Simulation summary

Al₄MnSe₈Zn [P4̄] by r2SCAN+rVV10 → B/G 1.79, speed of longitudinal sound waves 4.29 km/s, transverse wave speed c_T 2.42 km/s, mean sound speed 2.70 km/s, Debye temperature 278 K, theoretical minimum κ_L 0.61 W/m·K
Au₃BiSr₂Zn₄ [P4̄m2] by r2SCAN → ε_2 at 0.5 eV excluding the intraband (Drude) term 89, ε_2 at 0.75 eV excluding the intraband (Drude) term 47, ε_2 at 1 eV excluding the intraband (Drude) term 38, ε_2 at 1.25 eV excluding the intraband (Drude) term 27, ε_2 at 1.5 eV excluding the intraband (Drude) term 24, ε_2 at 2 eV excluding the intraband (Drude) term 17
Co3Ni4Cu [P4/mmm], double counting: fixed, bands: r2scan, kelvin: 600 by r2SCAN+DMFT at 600 K with a fixed double counting → minimum of the magnetic-ion character at the VBM and at the CBM (DMFT, 0 if gapless or if the gap is set by a wide band) 0.00 %
NaNpRb₂S₄ [P2/m] by r2SCAN+rVV10 → energy above the convex hull 62 meV per atom, atomization energy per atom 4.02 eV/atom, density 4.27 g/cc, formation energy per atom including spin-orbit coupling -1.526 eV/atom
Ra4BiP3H4 [R3m] by PBEsol → Debye temperature from elastic constants 172.6 K
(001)-oriented rutile F₂Mg surface [P4₂/mnm], 13.8 Å thick film by LDA → calculated minimum vertical band gap 6.154 eV; vs lab value: bulk F2Mg (P42/mnm): band gap 12.2 eV
GaMnSi [I4/mmm] by HSE06 → calculated band gap E_g 0.0 eV
CdCs₂O₂ [C2/m] by r2SCAN+rVV10 → calculated direct band gap 1.95 eV
ScNi5 [F-43m] by PBEsol → mean atomic volume 12 Å3/atom; vs lab value: ScNi5 (P6/mmm): volume 12.34 Å³/atom (diffraction)
Mo₂Ru [Fd3̄m] by MACE-MPA-0 (machine-learned potential) → formation energy from the elements 0.3 eV/atom
Eu₃Se₂Sn₂Te₃ [C2/m] by PBEsol → compression modulus 44 GPa
stannite Cu₂GeSe₄Zn, V_{Se} center, optimal growth conditions for forming the defect by r2SCAN with HSE06 band edges (remark: further charges may be stable) → defect formation energy at the valence band maximum (q = 0) 1.71 eV
Ge₂PbPt₃Ti₃ [I4̄m2] by r2SCAN → lowest zone-centre optic mode frequency (negative when imaginary) 67.90 cm-1
Ge₄S₂Se₃Sn [R3m] by HSE06 → calculated largest energy gap near the Fermi level 0.343 eV, calculated energy of the lowest unoccupied state relative to the highest occupied state 0.343 eV
C₂Hf₃ScTe₂ [P3m1] by MS2 (remark: doubtful: it includes the strain energy of another functional's geometry) → formation energy from the elements -0.9 eV/atom
(010)-oriented PbSSnTe surface [P2₁/m], 10.8 Å thick film by PBEsol → surface electron affinity (EA) 4.0 eV